DFT results

Within PBEsol, K2NiF4-type potassium tetrafluorozincate is found to have a cell length a of 4.067 Å, a unit cell dimension c of 12.99 Å, a theoretical density of 3.393 g/cm³ and a mean nearest-neighbor separation of 2.188 Å. Experiment gives it a = 4.058, c = 13.109 Å (diffraction). Within revPBE+D3(BJ), tetragonal sodium aluminum silicide (NaAlSi) [No. 129] is found to have a computed energy gap of 0.00 eV. When it is measured, the band gap is 0 eV (a metal, no gap). Within r2SCAN+rVV10, rhombohedral yttrium magnesium arsenide (YMg₃As₃) [No. 160] is found to have a net spin moment of 0.00 μB/atom. orthorhombic yttrium mercury telluride (Y₄HgTe₃) [No. 65] was studied in r2SCAN+rVV10, where its V/N equals 28.9 A^3/atom. alpha-diplatinum silicide (under biaxial strain of +1.5% in the (001) plane) was studied in PBEsol, where its frequency of the lowest Γ-point optical mode (negative values denote imaginary frequencies) equals 143.8 cm^-1, its ab-plane electron-phonon resistivity at 300 K equals 5.336 μΩ·cm, its phonon resistivity ρph parallel to c at T = 300 K equals 4.549 μΩ·cm, its electron-phonon coupling parameter equals 0.307 and its average distance an electron travels between collisions at 300 K equals 33.13 nm. When Pt2Si (I4/mmm) is measured, the resistivity is 35.2 μΩ cm (film, 295 K, four-point probe). monoclinic lithium cobalt manganese oxide (Li₂Co₃MnO₆) [No. 12] was studied in r2SCAN+U, where its E_f equals -1.68 eV/atom. Within PBEsol, L11 PtCu ([0001] axis strained uniaxially by +4.5%) is found to have a cell length a of 2.676 Å, a unit cell dimension c of 13.27 Å, a theoretical density of 15.66 g/cm³, a mean nearest-neighbor separation of 2.676 Å, a minimum first-shell coordination distance d_min of Cu of 2.676 Å and a longest center-to-vertex distance in the Cu coordination polyhedron of 2.697 Å. Measurements on unstrained PtCu (L1_1 (rhombohedral, ordered), R-3m) find a = 2.7, c = 12.9 Å. Measurements on unstrained PtCu (rhombohedral mineral, R-3m) find a density of 15.63 g/cm³ (calculated from X-ray cell). hexagonal Ga₂SbBN₄ [No. 187] (cell parameters taken from Ga₂AlBN₄) was studied in rev-vdW-DF2, where its computed energy gap equals 0.00 eV. Within r2SCAN, of the electrons alone, at long wavelengths, PbAl2O4 [Ama2] is found to have a refractive index n of 1.883 and a refractive index anisotropy (Δn) of 0.014. When PbAl2O4 (phase not stated) is measured, the refractive index is 1.85 (at 589 nm, along c). orthorhombic lithium holmium copper chloride (LiHoCu₂Cl₆) [No. 31] was studied in r2SCAN, where its static dielectric constant ε0 equals 6.2. Within r2SCAN, perovskite-type LuRh₃B is found to have a V/N of 14.3 A^3/atom. Measurements on it find a volume of 14.16 Å³/atom (diffraction). K4HI3 [Pm-3m] was studied in PET-OMAD-S (machine-learned potential) (remark: doubtful: the cell and its end members may not have kept one structure), where its alloy formation enthalpy from the Fm3̄m parent compounds KI and KH equals 60.74 meV per atom.